Calculated properties

formula	space group	case	method	remark	result	experiment
Sr3BiMnO6	P21/c	-	r2SCAN+U	-	elastic stiffness C44 50.4 GPa; elastic stiffness C55 65.0 GPa; elastic stiffness C66 42.4 GPa; elastic stiffness C15 1.8 GPa; elastic stiffness C25 2.0 GPa; elastic stiffness C35 2.5 GPa	-
monoclinic BaCoO5Te	C2/c	-	r2SCAN+U	-	mean Bader atomic volume of barium 23.3 Å³; mean Bader atomic volume of cobalt 11.9 Å³; mean Bader atomic volume of tellurium 8.5 Å³; mean Bader atomic volume of oxygen 14.4 Å³	-
tetragonal CNi6Sc2	P4/mmm	-	r2SCAN meta-GGA	-	CIELAB lightness L* 79; CIELAB a* 1; CIELAB yellow-blue coordinate b* 8; colour coordinate C* (CIELAB) 8	-
Y2MgGe2	P4/mbm	neutral Y vacancy, Y-rich	r2SCAN meta-GGA	-	formation energy 3.70 eV	-
cubic BaCo4Sn12	Im-3	-	r2SCAN meta-GGA	-	Ba 5d projected DOS at the Fermi level (states/eV per Ba atom) 0.28; Co 3d projected DOS at the Fermi level (states/eV per Co atom) 0.85; Sn 5s projected DOS at the Fermi level (states/eV per Sn atom) 0.036; Sn 5p projected DOS at the Fermi level (states/eV per Sn atom) 0.29	-
rhombohedral LaMgPd4Sc2	R-3m	-	r2SCAN meta-GGA	-	heat of formation -0.80 eV per atom	-
monoclinic Hf2S6Ti	C2/m	H interstitial defect, in the growth that favours it most	r2SCAN+rVV10 with HSE06 band edges	further charges may be stable	defect formation energy with EF halfway between the VBM and CBM 0.54 eV	-
tetragonal Al4CoCu3	P4/mmm	-	r2SCAN meta-GGA	-	heat of formation -0.30 eV per atom	-
monoclinic BiO6PuSr2	C2/m	-	r2SCAN meta-GGA	-	magnetic moment 0.00 Bohr magnetons per atom	-
rock-salt ZrN	Fm-3m	-	GGA-PBEsol	-	V/N 11.8 Å^3/atom	volume 11.99 Å³/atom (diffraction)
Pr2Zn6Ge3	P-62m	(11-21) surface, ending in 4 Zn over Zn and, on the other side, ending in Zn over Ge	r2SCAN meta-GGA	-	average surface energy 0.99 J m⁻²; half the trace of the mean surface stress tensor (tensile positive) 0.9 N/m	-
orthorhombic InLaPd2	Pmma	-	r2SCAN meta-GGA	-	computed electronic band gap 0.00 eV	-
rhombohedral cadmium carbodiimide (CdCN2)	R-3m	Co on the Cd site	HSE06 hybrid DFT	-	(+1/0) donor level above the valence band 0.12 eV; (+1/0) donor level below the conduction band 3.51 eV; (0/-1) acceptor level above the valence band 3.31 eV; (0/-1) acceptor level below the conduction band 0.32 eV	-
hexagonal BN(0001) on a Cu2HgGeS4(110) substrate	-	-	r2SCAN+rVV10	-	work of separation 0.205 J m⁻²; closest atomic contact across the interface 3.08 Å; interfacial dipole -0.194 eV	-
rhombohedral ordered Sn0.5Ge0.5	R-3m	-	AM05	-	density of electronic states g(E) within roughly 0.4 eV on either side of the Fermi level 0.112 states/eV per atom	-
Ca2Ni2Ge3	Cmcm	-	r2SCAN meta-GGA	-	Drude plasma frequency 2.71 eV; RMS Fermi velocity 3.32 ×10⁵ m/s; interconnect figure of merit ρλ 24.1 ×10⁻¹⁶ Ω m²; minimum plasma frequency 2.00 eV; maximum plasma frequency 3.26 eV; ρλ product along the best axis 18.3 ×10⁻¹⁶ Ω m²	-
orthorhombic CO5Yb2	Cmcm	-	r2SCAN meta-GGA	-	principal EFG component Vzz at the C site 2.86 ×10²¹ V/m²; carbon electric field gradient (EFG) asymmetry parameter 0.17	-
a-SiAlOxNy (Si:Al = 73:27, O:N = 37:63)	-	-	r2SCAN+rVV10	a learned potential made the glass	constant-volume specific heat (harmonic approximation, 100 K) 0.184 J/g·K; constant-volume specific heat (harmonic approximation, 150 K) 0.341 J/g·K; constant-volume specific heat (harmonic approximation, 200 K) 0.485 J/g·K; constant-volume specific heat (harmonic approximation, 250 K) 0.610 J/g·K; constant-volume specific heat (harmonic approximation, 300 K) 0.715 J/g·K; constant-volume specific heat (harmonic approximation, 400 K) 0.869 J/g·K	-
rhombohedral F12PbRb2Rh3	R-3m	-	HSE06 hybrid DFT	-	highest Rh on-site moment magnitude within atom-centered spheres 0.26 μB	-
tetragonal ordered Ni3Sn0.5Ge0.5	P4/mmm	-	r2SCAN meta-GGA	-	mean imaginary part of the interband dielectric function from 800 to 2500 nm 66	-
trigonal Cl6CsPdSc	P312	-	r2SCAN+rVV10 shifted to the HSE06 gap	-	refractive index perpendicular to the c axis at 589 nm 1.83; refractive index at 589 nm for light polarized along c 1.78	-
monoclinic Ba2Ir3O12Sn	C2	-	HSE06 hybrid DFT	-	highest Ir on-site moment magnitude within atom-centered spheres 1.07 μB; highest O on-site moment magnitude within atom-centered spheres 0.19 μB	-
SrTa2O6	C2/m	holes	r2SCAN with spin–orbit coupling	-	maximum power factor divided by relaxation time at room temperature 22 ×10¹⁰ W/(m K² s); maximum power factor divided by relaxation time at 600 K 35 ×10¹⁰ W/(m K² s); maximum power factor divided by relaxation time at 900 K 38 ×10¹⁰ W/(m K² s)	-
tetragonal CrMo2NNi	P4/mmm	on the lattice of Mo2CrPtN	MN15-L	doubtful	density of electronic states g(E) within roughly 0.2 eV on either side of the Fermi level 0.896 states/eV per atom; spin polarization ratio near the Fermi energy 24.40 %; maximum local spin moment 3.006 μB	-
orthorhombic Ba4InO8Sb	Cmmm	-	r2SCAN shifted to the HSE06 gap	-	long-wavelength index of refraction 1.94; ion-clamped dielectric constant 3.78; index of refraction n for 589 nm light 1.98; birefringence in the long-wavelength limit 0.040; optical birefringence at 589 nm 0.045; V-number 35	-
triclinic C6H16FeN2O6P2	P-1	-	r2SCAN+rVV10 shifted to the HSE06 gap	-	long-wavelength index of refraction 1.89; ion-clamped dielectric constant 3.58; index of refraction n for 589 nm light 1.97; birefringence in the long-wavelength limit 0.393; optical birefringence at 589 nm 0.499; V-number 13	-
C8H7KS2	P21/c	-	r2SCAN+rVV10	-	mean Bader effective charge QB of K 0.83 e; mean Bader effective charge QB of C -0.10 e; mean Bader effective charge QB of H 0.05 e; mean Bader effective charge QB of S -0.20 e	-
Ruddlesden–Popper NaO4PrTi	-	(100) facet, outermost layer NaO4PrTi, subsurface NaO4PrTi, from the bulk band edges	HSE06 hybrid DFT	4f levels left out	surface IP 5.82 eV	-
monoclinic GePdTe3	C2/m	-	HSE06 hybrid DFT	-	computed Eg (direct) 0.68 eV; computed band gap with SOC 0.53 eV; computed min. direct gap (incl. SOC) 0.72 eV	-
trigonal Rh2Se3	P-31c	-	r2SCAN meta-GGA	-	principal EFG component Vzz at the Se site 10.8 ×10²¹ V/m²; selenium electric field gradient (EFG) asymmetry parameter 0.05	-
tetragonal SiTe4Zn2	P-42m	-	r2SCAN+rVV10	-	Si–Te nearest-neighbor distance 2.54 Å; Zn–Te nearest-neighbor distance 2.68 Å	-
triclinic Rb2UO2Cl4·2H2O	P-1	-	r2SCAN meta-GGA	-	single-axis rms displacement u_rms (Rb, 0 K) 0.059 Å; single-axis rms displacement u_rms (U, 0 K) 0.039 Å; single-axis rms displacement u_rms (O, 0 K) 0.083 Å; single-axis rms displacement u_rms (H, 0 K) 0.177 Å; single-axis rms displacement u_rms (Cl, 0 K) 0.072 Å	-